UCo2Si2 in I4/mmm, No. 139 by r2SCAN → net magnetic moment 0.1 μB per atom
WMoB in Fmmm, No. 69, (1 0 0) face by BEEF-vdW, on RPBE's structures → adsorption energy of H by BEEF-vdW -0.74 eV, adsorption energy of CO by BEEF-vdW -2.38 eV, adsorption energy of H less that of CO by BEEF-vdW 1.65 eV
AgMg2GaS4 in I-42m, No. 121 by r2SCAN → shear modulus 21.1 GPa, Young's modulus 56.9 GPa, Poisson ratio 0.35, density 3.33 g/cm³, hydrostatic bulk modulus 63.2 GPa, universal anisotropy index 1.1
WRhPdPt in P4mm by r2SCAN → interband ε2 (0.5 eV) 96, interband ε2 (0.75 eV) 66, interband ε2 (1 eV) 44, interband ε2 (1.25 eV) 37, interband ε2 (1.5 eV) 37, interband ε2 (2 eV) 28
MgZr2Ni9 in P4/mmm by r2SCAN → unscreened plasma energy of free electrons 2.99 eV, least unscreened plasma energy over polarisations 2.56 eV, lowest plasmon 14.71 eV, plasmonic quality −ε1/ε2 at 633 nm 0.16, sunlight absorbed by an opaque piece 39 %, daylight through a 10 nm film 14 %
olivine LiFePO4 by PBE+U → spin moment of Fe 3.43 μB [expt.: ordered moment 4.09 μB (olivine, orthorhombic, for Fe, quoted from earlier work)]
Ba3Ca2(BO3)3Cl in C2221, No. 20 by r2SCAN → volume 16 Å³ per atom
Hf2Ru3Ga in P4/mmm by r2SCAN → mean Bader charge (Hf) 1.59 e, mean Bader charge (Ru) -1.18 e, mean Bader charge (Ga) 0.37 e
Ba8SrB6N12 in Pm-3m by HSE06 → electronic permittivity 3.95, refractive index 1.99, birefringence 0.000, reflectance below the gap 0.109, electronic polarisability 60.0 Å³ per formula unit
Er3Fe4Ge4 in Immm, No. 71 by r2SCAN → states at the Fermi level 0.54 per eV per atom
Bi2Te3 in P-3m1, No. 164 by r²SCAN + SOC → valence spin splitting 0.00 meV, valence spin splitting coefficient α 0.00 eV Å, conduction spin splitting 0.00 meV, conduction spin splitting coefficient α 0.00 eV Å
Ti3GeN in Cmcm, No. 63 by r2SCAN → product of λ and the phonons' mean square energy in r2SCAN, with any correction for spin-orbit coupling 365 meV², logarithmic mean energy of the phonons that couple in r2SCAN, with any correction for spin-orbit coupling 27.6 meV